formula  space group  functional  V/N [Å³/atom]  experimental value
rhombohedral K3B6O10Br  R3m, no. 160  optB88-vdW  13.1  volume = 13.08 Å³/atom (293 K, diffraction)